Simulation summary

DFT-r2SCAN predicts that Sr2MnIr4Ge3 (space group P-4m2) has a quadrupole coupling size (Mn) of 11.1 MHz and a highest NQR line (Mn) of 3.32 MHz. DFT-r2SCAN predicts that scheelite-type barium molybdate has a mean phonon frequency (Ba) of 99 cm-1, a mean phonon frequency (Mo) of 288 cm-1 and a mean phonon frequency (O) of 417 cm-1. DFT-HSE06 gives Sr5Nb4O15 (space group #150) a calculated least direct gap of 4.36 eV. As measured, Sr5Nb4O15 (P-3c1) has an optical gap of 4.04 eV (at an unstated temperature, from the onset of diffuse reflectance, on a powder). DFT-r2SCAN gives TiMoB4 (space group P6/mmm) an energy of formation of -0.71 eV/atom. r²SCAN with HSE06 band edges predicts that V_B in Sr7Zr(BO3)6 (space group #148) (in the growth that favours it most) has a formation energy with Fermi level in mid gap of 2.66 eV. DFT-HSE06 gives Mg on Hf's site next to Sr on Hf's site in monoclinic HfO2 (space group P21/c) (remark: the host may rearrange around Mg_Hf–Sr_Hf(-2)) a binding energy (positive if they attract) (Mg_Hf(0) + Sr_Hf(-2) → Mg_Hf–Sr_Hf(-2)) of 1.33 eV. DFT-r2SCAN gives BaPtAl4Ge2 (space group #166) a quadrupole coupling size (Ge) of 9.01 MHz and a highest NQR line (Ge) of 1.50 MHz. r²SCAN+D4 predicts that BaInAlTe4 (space group #125) has a static permittivity of 10.1. DFT-HSE06 predicts that Co2PdNb4Se12 (space group C2/m) has a calculated band gap of 0.00 eV. DFT-r2SCAN gives Ca3NiGa3Si2 (space group #189) a colour CIELAB (L*) of 81, a colour CIELAB (a*) of -3, a colour CIELAB (b*) of 7 and a colour CIELAB (C*) of 8. r²SCAN+U predicts that Cs2UBr6 (cesium hexabromouranate(IV)) (space group #225) has a volume of 39.3 Å³/atom. WC gives SrZn2AlSi (space group #107) (remark: doubtful: it includes the strain energy of another functional's geometry) an energy of formation of -0.31 eV/atom. Boltzmann equation in r²SCAN gives Hf2InN (space group #194) a share of the lattice thermal conductivity that is tunnelling between modes at 300 K by the Boltzmann equation in r2SCAN of 0.47 % and a mean width of the phonons, as a share of their frequency, at 300 K by the Boltzmann equation in r2SCAN of 0.75 %. r²SCAN with HSE06's shift gives non-crystalline germanium-antimony-tellurium (49 at.% Ge, 19 at.% Sb and 32 at.% Te) (remark: a learned potential made the glass) a refractive index at 1550 nm of 4.937. DFT-r2SCAN predicts that Fe2RhPt5 (space group #55) has a states at the Fermi level per eV per atom of its element (Fe 3d) of 0.46, a states at the Fermi level per eV per atom of its element (Rh 4d) of 0.83 and a states at the Fermi level per eV per atom of its element (Pt 5d) of 0.54. r²SCAN with HSE06 band edges predicts that Sn_As in SrGa2As2 (space group #10) (site 2n at 0.26 0.5 0.53, in the growth that favours it most) has a formation energy with Fermi level in mid gap of 0.47 eV. DFT-r2SCAN gives Cu3MgFe2O8 (space group #166) a net moment of 0.36 μB/atom. N12-SX predicts that MgZn4O5 (space group #119) has a calculated band gap of 2.94 eV. When Mg0.2Zn0.8O (wurtzite, P63mc) is measured, the band gap is 3.58 eV (film, 300 K, UV-Vis transmittance and reflectance). HSE06 + spin-orbit coupling predicts that holes in tetragonal scheelite BVO has a Seebeck coefficient at 300 K (doping 1e+18 per cm³) of 679 μV/K, a Seebeck coefficient at 300 K (doping 1e+19 per cm³) of 481 μV/K, a Seebeck coefficient at 300 K (doping 1e+20 per cm³) of 287 μV/K and a Seebeck coefficient at 300 K (doping 1e+21 per cm³) of 116 μV/K. DFT-r2SCAN predicts that Er2Ni12P7 (space group #174) has a shear modulus of 78.7 GPa, a Young's modulus of 207 GPa, a Poisson ratio of 0.32, a density of 8.22 g/cm³, a hydrostatic bulk modulus of 189 GPa and a universal anisotropy index of 0.02. DFT-r2SCAN gives FePd9In2 (space group #123) a largest spin moment within a sphere of 3.57 μB. r²SCAN with HSE06 band edges gives H_i in scheelite-type strontium molybdate a unpaired electrons (charge +1) of 0.00, a unpaired electrons (charge 0) of 1 and a unpaired electrons (charge -1) of 0.00. DFT-r2SCAN predicts that YPtAu2 (space group #63) has a states at Fermi level with spin-orbit coupling of 0.33 per eV per atom. DFT-r2SCAN predicts that RuRh4Pt4 (space group #139) has a magnetisation of 0.19 T and a spin polarisation at Fermi level of 30 %. DFT-r2SCAN gives CaLa4Y (space group P4/mmm) a nearest neighbours (La–La) of 3.67 Å, a nearest neighbours (La–Y) of 3.73 Å and a nearest neighbours (Ca–Ca) of 3.77 Å. DFT-PBEsol predicts that TiTaWCu (space group F-43m) (remark: without LO-TO splitting) has a top optical phonon of 241 cm-1. DFT-r2SCAN predicts that Hf3TiSb2 (space group Immm) has a sizes of spin moments (with spin-orbit coupling, Ti) of 0.76 μB. DFT-r2SCAN gives the (21-31) facet of Ta4Rh3 (space group #191) a work function of 4.28 eV. DFT-r2SCAN gives zinc-blende indium phosphide (+5.4% shear strain between [001] and [110]) a lowest optical phonon at the zone centre (negative if imaginary) of 289.8 cm⁻¹. DFT-r2SCAN predicts that C5H9N2O8Tb (space group #20) has a refractive indices for light polarised (along a) of 1.574, a refractive indices for light polarised (along b) of 1.612 and a refractive indices for light polarised (along c) of 1.537. DFT-r2SCAN predicts that ScNi2Sn (space group #194) (remark: metallic, and in good metals electrons carry most of the heat) has a bulk over shear modulus of 2.23, a longitudinal sound speed of 5.33 km/s, a transverse sound speed of 2.83 km/s, a mean sound speed of 3.16 km/s, a Debye temperature of 375 K and a minimum lattice thermal conductivity of 0.97 W/(m K). r²SCAN + spin-orbit coupling gives electrons in InAl2N3 (space group #9) a Seebeck coefficient at 900 K (doping 1e+18 per cm³) of -462 μV/K, a Seebeck coefficient at 900 K (doping 1e+19 per cm³) of -268 μV/K and a Seebeck coefficient at 900 K (doping 1e+20 per cm³) of -106 μV/K.